Q: What does HSE06 give for Cd4 Mg1 S2 Se3 in R3m?
A: The computed lowest direct band-gap energy E_dir is 1.802 eV, the directionally averaged hole effective mass (harmonic mean) is 0.367 m₀, the Hill shear modulus is 17.60 GPa, the E_VRH is 47.54 GPa, the second-order elastic constant C11 is 81.62 GPa and the second-order elastic constant C12 is 40.84 GPa.

Task: estimate the CAM-B3LYP result for Al1 As2 Ga4 Sb3 in Imm2.
Answer: computed lowest direct band-gap energy E_dir 3.456 eV

Task: estimate the r2SCAN result for Y2Ru2Sn2C in C2/m.
Answer: ⟨q_Bader⟩(Y) 1.72 e, ⟨q_Bader⟩(Ru) -0.57 e, ⟨q_Bader⟩(Sn) -0.56 e and ⟨q_Bader⟩(C) -1.17 e

Q: What does r2SCAN give for Ca1 N6 Ti4 in Cmcm?
A: The calcium electric field gradient (V_zz) is 2.44 ×10²¹ V/m², the Ca-site field-gradient asymmetry parameter is 0.92, the Ca NQCC (absolute value) is 2.40 MHz and the maximum calcium nuclear quadrupole resonance (NQR) frequency is 0.468 MHz.

Task: estimate the r2SCAN result for Sc5Ga2Ge2 in Cmce.
Answer: ρλ product along the least favorable axis 36.6 ×10⁻¹⁶ Ω m²

Q: What does r2SCAN+rVV10 and r2SCAN give for strontium bismuth tantalum oxide in Cmc2₁?
A: The 44 component of the elastic stiffness tensor in Voigt notation is 88.1 GPa, the 55 component of the elastic stiffness tensor in Voigt notation is 17.6 GPa and the 66 component of the elastic stiffness tensor in Voigt notation is 6.4 GPa.

Q: What does r2SCAN+U give for Cr1 F6 Na2 Rb1 in P2₁/c?
A: The Curie transition temperature is 0.37 K, the T_MFA is 0.50 K, the paramagnetic Curie–Weiss temperature is 0.50 K, the spin wave (SW) bandwidth W_SW is 0.14 meV, the spin wave stiffness D is 0.44 meV Å² and the exchange constant A is 0.00 pJ/m.

Task: estimate the HSE06 result for the (101) surface of Tl6SCl4 in P4/mnc (ending in Cl over Tl, from the bulk band edges).
Answer: VBM depth below vacuum 5.04 eV

Task: estimate the r2SCAN result for a CrIr electrode on a-HfO₂ (remark: a learned potential made the glass; this method failed a lab check: effective work function on HfO₂).
Answer: effective work function of the metal on the dielectric 4.376 eV

Task: estimate the r2SCAN result for Fe3 Ga16 Sc4 in P4/mmm.
Answer: atomic volume 16.3 Å³ per atom

Q: What does r2SCAN give for Al1 Ga6 Zn8 in R3̄?
A: The imaginary part of the interband dielectric function at 3 eV is 8.8 and the imaginary part of the interband dielectric function at 5 eV is 1.9.

Q: What does HSE06 give for Er on Zn's site in Zn8TeSe7 in F-43m (site 16e at 0.62 0.62 0.62) (remark: further charges may be stable; 4f levels left out)?
A: The charge-state transition level (+/0) referenced to the VBM is 2.05 eV and the donor ionization energy (+/0) is 0.02 eV.

Q: What does HSE06 give for wurtzite beryllium monoxide?
A: The ε_∞ is 2.94, the n is 1.71, the birefringence Δn is 0.016, the reflectance in the transparent region below the gap is 0.069 and the α_e is 1.28 Å³ per formula unit.
Measurements on BeO (P63mc) find an electronic permittivity of 2.95 (square of refractive index), a refractive index of 1.719 (bromellite (wurtzite type), at 589 nm) and a size of the birefringence of 0.015 (bromellite, at 589 nm).

Task: estimate the r2SCAN result for Ca5 Zn3 in I4/mcm.
Answer: theoretical density 2.80 g/cm3, ΔE vs. competing phases -2 meV per atom, energy of cohesion 2.05 eV/atom and total DOS at the Fermi energy 0.89 per eV per atom

Q: What does r2SCAN+rVV10 give for Na1 Np3 Rb4 S8 in R3̄m?
A: The computed energy band gap is 0.00 eV.

Q: What does r2SCAN+rVV10 with HSE06 band edges give for Sb on the Ge site in Cd1 Cu2 Ge1 Se2 Te2 in Fmm2 (in the growth environment that most promotes this defect)?
A: The defect formation energy E^f for a mid-gap Fermi level is 0.99 eV.

Q: What does r2SCAN give for Y2FeCoSi2 in P-4m2?
A: The spontaneous magnetization is 0.034 T and the P(E_F) is -23 %.

Task: estimate the r2SCAN result for MnPd6Al in P4/mmm.
Answer: ⟨q_Bader⟩(Mn) 0.96 e, ⟨q_Bader⟩(Pd) -0.46 e and ⟨q_Bader⟩(Al) 1.77 e

Task: estimate the r2SCAN+rVV10 result for gadolinium niobate (010) (C2/c)/gadolinium tantalate (010) (P2/c).
Answer: W_sep 2.02 J m-2, minimum atom–atom distance between film and substrate 2.37 Å and interface dipole potential -0.183 eV

Task: estimate the r2SCAN+U with 3 eV on V result for copper(II) metavanadate in P1̄ (element: O, u: V 3).
Answer: E_f(V_O) at the surface 2.52 eV

Task: estimate the r2SCAN result for As2 Co1 Pd1 Zr4 in Pm.
Answer: atomic volume 18.4 Å³ per atom

Q: What does HSE06 give for the (101) facet of Ca4 O1 P2 in I4/mmm (CaO termination above Ca, from the bulk band edges)?
A: The surface electron affinity (EA) is 0.78 eV.

Q: What does r2SCAN with spin–orbit coupling give for Ag2 Hg1 Si1 Te4 in I4̄2m (remark: The undoped crystal's own electrons and holes change the coefficient by 10 μV/K or more up to 10¹⁸ per cm³ at 300 K, up to 10¹⁹ at 600 K and up to 10²⁰ at 900 K, and the second set's often at heavier doping and lower temperature too. Those values, of which some even have their sign reversed, hang on the gap, and on giving electrons and holes the same relaxation time. r2SCAN usually makes a gap too narrow. HSE06 gives these bands a gap of 0.48 eV)?
A: The conductivity-to-relaxation-time ratio (undoped, a direction, 300 K) is 0.14 ×10¹⁸ per Ω m s, the conductivity-to-relaxation-time ratio (undoped, a direction, 600 K) is 0.85 ×10¹⁸ per Ω m s, the conductivity-to-relaxation-time ratio (undoped, a direction, 900 K) is 2.6 ×10¹⁸ per Ω m s, the relaxation-time-normalized electrical conductivity of the undoped crystal parallel to the c axis at 300 K is 0.10 ×10¹⁸ per Ω m s, the relaxation-time-normalized electrical conductivity of the undoped crystal parallel to the c axis at 600 K is 0.57 ×10¹⁸ per Ω m s and the relaxation-time-normalized electrical conductivity of the undoped crystal parallel to the c axis at 900 K is 1.5 ×10¹⁸ per Ω m s.

Task: estimate the HSE06 result for Al1 Cs2 Rb1 Sb2 in Ibam.
Answer: computed energy band gap 1.36 eV

Task: estimate the MACE-MPA-0 (machine-learned potential) result for L12 FePd₃ in Pm3̄m (at 10 gigapascals) (remark: without LO-TO splitting).
Answer: highest Γ-point phonon frequency 233 cm⁻¹

Q: What does r2SCAN give for Co1 Ga1 Mo1 in F4̄3m?
A: The bulk elastic modulus is 202 GPa.

Q: What does r2SCAN with spin–orbit coupling give for electrons in Ba2 O2 Se1 Te1 Zn2 in P3m1?
A: The thermoelectric power at 900 K and a carrier density of 1e+18 cm⁻³ is -492 uV/K, the thermoelectric power at 900 K and a carrier density of 1e+19 cm⁻³ is -295 uV/K and the thermoelectric power at 900 K and a carrier density of 1e+20 cm⁻³ is -111 uV/K.

Task: estimate the PBEsol0 result for α-germanium(II) selenide (+1.5% (001) biaxial strain).
Answer: computed energy band gap 1.99 eV
Experimentally, unstrained GeSe (Pnma) has a band gap of 1.2 eV (optical).

Q: What does r2SCAN+U shifted to the HSE06 gap give for CsCoCl₃·2H₂O in Pcca?
A: The optical absorption edge at 1 μm⁻¹ (direct transitions only) is 4.77 eV, the computed absorption onset relative to the band gap is 0.09 eV, the optical absorption edge at 10 μm⁻¹ (direct transitions only) is 5.89 eV, the direct-transition absorption coefficient α(589 nm) is 0.00 per μm and the ideal solar cell efficiency η (thickness L = 0.5 μm, direct absorption) is 0.0 %.

Task: estimate the r2SCAN result for LaFeAl3 in Pm-3m.
Answer: net magnetization 0.00 Bohr magnetons per atom

Task: estimate the HLE16 result for Pb on the Cu site in Ba1 Cu1 Sc1 Se3 in Cmcm (Pb doping level: 25%).
Answer: computed widest band gap in the vicinity of the Fermi level 1.222 eV and computed E_LUMO − E_HOMO 0.000 eV

Q: What does r2SCAN give for In substituting for Cu in CuBS2 in I-42d (1 in 10)?
A: The substitution energy E_sub is 3.45 eV.